With DFT-r2SCAN, we obtain for monoclinic NaOH (P21/m) a mean atomic volume of 10.2 Å3/atom. Experimentally, NaOH (P21/m) has a volume of 10.98 Å³/atom (diffraction).
With r²SCAN+rVV10, we obtain for α-CsCl a mean atomic volume of 34.1 Å3/atom. As measured, it has a volume of 35.04 Å³/atom (diffraction).
With DFT-r2SCAN, we obtain for LuHfN2 (I41/amd) a mean atomic volume of 12.3 Å3/atom.
Calculations on ScGaO3 (R3c) with DFT-PBE yield a mean atomic volume of 11.0 Å3/atom.
With DFT-r2SCAN, we obtain for TlLuTe<sub>2</sub> (#166) a mean atomic volume of 33.8 Å3/atom.
Calculations on LiSn (#51) with DFT-r2SCAN yield a mean atomic volume of 20.6 Å3/atom. In the lab, LiSn (P2/m) shows a volume of 20.53 Å³/atom (diffraction).
Calculations on ScPtGe (#216) with DFT-r2SCAN yield a mean atomic volume of 19.4 Å3/atom.
With DFT-r2SCAN, we obtain for D022 NbPd3 (I4/mmm) a mean atomic volume of 15.3 Å3/atom. Measurements on it find a volume of 14.90 Å³/atom (diffraction).
With r²SCAN+rVV10, we obtain for NaI (#225) a mean atomic volume of 32.7 Å3/atom. Measurements on NaI (Fm-3m) find a volume of 33.90 Å³/atom (diffraction).
Calculations on Sc<sub>2</sub>GeCl<sub>2</sub> (#166) with rev-vdW-DF2 yield a mean atomic volume of 22.2 Å3/atom.
With DFT-r2SCAN, we obtain for YPd<sub>2</sub>B<sub>2</sub>C (#139) a mean atomic volume of 12.7 Å3/atom.
With DFT-PBE, we obtain for diamond cubic Sn (under 1 GPa pressure) a mean atomic volume of 35.9 Å3/atom. As measured, Sn (Fd-3m) at ambient pressure has a volume of 34.19 Å³/atom (diffraction).
Calculations on CaMg<sub>2</sub>As<sub>2</sub> (#164) (under 3 GPa pressure) with LAK yield a mean atomic volume of 22.4 Å3/atom. In the lab, CaMg2As2 (P-3m1) at ambient pressure shows a volume of 23.26 Å³/atom (diffraction).
With DFT-r2SCAN, we obtain for LuMg2TaN4 (C2) a mean atomic volume of 11.1 Å3/atom.
Calculations on zinc-blende ZnSe (#216) with PBE+SOC yield a mean atomic volume of 24.2 Å3/atom. In experiments on ZnSe (F-43m), the volume is 22.76 Å³/atom (diffraction).
Calculations on TlSbS<sub>2</sub> (#2) with DFT-r2SCAN yield a mean atomic volume of 29.4 Å3/atom.